Compound & Symmetry & System & Functional & Remark & Result & measured \\
\hline
yttrium nickel germanide YNiGe & Pnma & - & DFT (r2SCAN) & - & imaginary part of the interband dielectric function at 0.5 eV 36; imaginary part of the interband dielectric function at 0.75 eV 17; imaginary part of the interband dielectric function at 1 eV 13; imaginary part of the interband dielectric function at 1.25 eV 18; imaginary part of the interband dielectric function at 1.5 eV 17; imaginary part of the interband dielectric function at 2 eV 15 & - \\
scandium cobalt rhodium carbide ScCo2RhC & P4/mmm & - & DFT (r2SCAN) & - & mean atomic volume 12.1 Å³ per atom & - \\
Ca5Ir3S12 & P-62m & +1.6% uniaxial strain along [1-100], other dimensions held & DFT (r2SCAN) & - & density of states within about 0.4 eV of the Fermi energy 0.673 states/eV per atom; strain energy 0.963 meV per atom; uniaxial stress (+ tensile, − compressive) 0.822 GPa & - \\
GeTaF7 & P21 & - & r2SCAN+rVV10 and r2SCAN & - & main Raman peak position 694 cm⁻¹; percentage of the total Raman spectral area in the strongest line 19; scattering efficiency of the strongest Raman line 67 ×10⁻⁹ per cm per sr; Raman efficiency summed over all modes 360 ×10⁻⁹ per cm per sr; orientationally averaged clamped-ion permittivity 2.78 & - \\
Hf2PtP & P21/m & - & DFT (r2SCAN) & - & elastic modulus c44 132 GPa; elastic modulus c55 88.4 GPa; elastic modulus c66 96.3 GPa; elastic modulus c15 -20.7 GPa; elastic modulus c25 1.2 GPa; elastic modulus c35 6.1 GPa & - \\
silver cadmium gallium telluride AgCd2GaTe4 & I-42m & -0.5% (001) biaxial strain & hybrid DFT (HSE06) & - & a 6.444 Å; cell length c 12.71 Å; crystal density 5.745 g/cm^3; average distance from each atom to its closest neighbor 2.710 Å; shortest Ag nearest-neighbour distance 2.816 Å; longest Ag bond length in the first coordination shell 2.816 Å & - \\
ZrTe5 & Cmcm & - & r2SCAN+rVV10 & - & vibrational free energy F_vib at T = 50 K 19 meV per atom; vibrational free energy F_vib at T = 100 K 12 meV per atom; vibrational free energy F_vib at T = 200 K -18 meV per atom; vibrational free energy F_vib at T = 298 K -58 meV per atom; vibrational free energy F_vib at T = 600 K -228 meV per atom; vibrational free energy F_vib at T = 1000 K -512 meV per atom & - \\
half-Heusler NiZrGe & - & - & HSE06+SOC & - & Seebeck coefficient S (undoped, DOS scattering, 600 K) -355 uV/K; Seebeck coefficient S (undoped, DOS scattering, 900 K) -260 uV/K & - \\
zirconium nickel boride ZrNiB4 & Cmmm & (110) surface plane, film thickness 11.2 Å & DFT (r2SCAN) & - & WF 5.30 eV & - \\
copper zinc iron oxide Cu3ZnFe4O12 & Im-3 & - & r2SCAN+U & - & real part of the dielectric function at 633 nm 4.7; imaginary part of the dielectric constant at a wavelength of 633 nm 6.5 & - \\
Au2Ca2PSb & P3m1 & at a pressure of 1 GPa & hybrid DFT (HSE06) & - & calculated electronic band gap 0.00 eV & - \\
non-crystalline Si0.59B0.27Li0.08P0.06O1.78 & - & - & r2SCAN with HSE06's shift & a learned potential made the glass & calculated E_g (Tauc) 7.918 eV; index of refraction (n) for 633 nm light 1.482 & - \\
cesium iridium oxide Cs5IrO6 & C2/m & - & DFT (r2SCAN) & - & calculated band gap including spin-orbit coupling 0.00 eV & - \\
Y4PdIn3 intermetallic & P4/mmm & - & DFT (r2SCAN) & - & σ_abs/V for a small spherical nanoparticle in water at λ = 400–700 nm 17 μm²/μm³; σ_abs/V for a small spherical nanoparticle in water at λ = 700–1350 nm 6.1 μm²/μm³ & - \\
europium boride EuB6 & Pm-3m & - & PBE+D3 & - & bulk modulus 159 GPa & bulk modulus 139 GPa (powder, 295 K, synchrotron X-ray diffraction to 30 GPa in neon) \\
Nb6Au7 intermetallic & R-3m & keeping the Nb6Ni7 lattice & vdW-DF2 & - & density of states within about 0.4 eV of the Fermi energy 0.732 states/eV per atom & - \\
pyrite-type GeN2 & Pa-3 & holes & r2SCAN+SOC & - & thermoelectric power (TEP) at 300 K with doping of 1e+18 per cubic centimetre 589 uV/K; thermoelectric power (TEP) at 300 K with doping of 1e+19 per cubic centimetre 391 uV/K; thermoelectric power (TEP) at 300 K with doping of 1e+20 per cubic centimetre 199 uV/K; thermoelectric power (TEP) at 300 K with doping of 1e+21 per cubic centimetre 55 uV/K & - \\
francium copper uranium sulfide FrCuUS3 & Cmcm & - & r2SCAN+rVV10 & - & shortest Cu–S bond length 2.29 Å; shortest U–S bond length 2.70 Å; shortest Fr–S bond length 3.56 Å & - \\
NiPtF6 & R-3 & - & r2SCAN+U & - & shortest Pt–F bond length 1.95 Å; shortest Ni–F bond length 2.00 Å & - \\
NaBiMoO8S & I-4 & - & DFT (r2SCAN) & - & ab-plane effective electron mass 1.7 m0; electron effective mass along the c axis 1.9 m0 & - \\
R-Nb2O5 & - & O self-interstitial, under the most favorable growth conditions for the defect & r2SCAN with HSE06 band edges & further charges may be stable & formation energy in the -2 charge state with the Fermi level at the valence band maximum 5.26 eV & - \\
thallium titanium selenide TlTi5Se8 & C2/m & (010) surface plane, TlTi5Se8 termination above TlTi5Se8 & DFT (r2SCAN) & - & outward relaxation of surface Tl atoms relative to the slab center -0.08 Å & - \\
strontium americium titanium oxide Sr4AmTi5O15 & C2/m & - & r2SCAN+U & - & mean atomic volume 12.0 Å³ per atom & - \\
beta-V2O5 & - & - & r2SCAN+rVV10 and r2SCAN & - & position of the strongest infrared absorption band 464 cm⁻¹; infrared intensity I_IR of the strongest IR-active phonon 3687 km/mol; total infrared intensity 12562 km/mol; highest LO frequency of the IR-active modes 1123 cm⁻¹ & - \\
Ti2Pd2GaBi intermetallic & I-42d & - & DFT (r2SCAN) & - & mean force-constant self-term for Ti 130 N/m; mean force-constant self-term for Pd 161 N/m; mean force-constant self-term for Ga 112 N/m; mean force-constant self-term for Bi 171 N/m & - \\
lithium zinc fluoride LiZn3F8 & Cm & - & DFT (r2SCAN) & - & bulk resistivity times mean free path along the axis where the product is largest 683 ×10⁻¹⁶ Ω m²; spin polarization of the current -96 % & - \\
thallium indium selenide Tl4In2Se5 & P4132 & (110) surface plane & r2SCAN+rVV10 & - & surface ionization energy 4.56 eV & - \\
PrPdPb intermetallic & P-62m & (0001) surface plane, Pd2Pb3 termination above Pr3Pd & DFT (r2SCAN) & - & WF 4.39 eV & - \\
LaZn2In2 & I4/mmm & - & DFT (r2SCAN) & - & G 44.9 GPa; E 111 GPa; Poisson's coefficient ν 0.24; crystal density 7.36 g/cm^3; bulk modulus of elasticity 69.8 GPa; A_U 0.21 & - \\
(010)-oriented Sr6GeN2 surface & C2/m & film thickness 10.5 Å & r2SCAN+D3(BJ) & - & WF 2.55 eV & - \\
strontium indium nitride Sr3InN & Pm-3m & - & r2SCAN+rVV10 & - & enthalpy of formation -0.63 eV atom⁻¹ & - \\
strontium calcium tungsten oxide Sr2CaWO6 & P21/c & n-type carriers & r2SCAN+SOC & - & thermoelectric power (TEP) at 300 K with doping of 1e+18 per cubic centimetre -559 uV/K; thermoelectric power (TEP) at 300 K with doping of 1e+19 per cubic centimetre -365 uV/K; thermoelectric power (TEP) at 300 K with doping of 1e+20 per cubic centimetre -198 uV/K; thermoelectric power (TEP) at 300 K with doping of 1e+21 per cubic centimetre -92 uV/K & - \\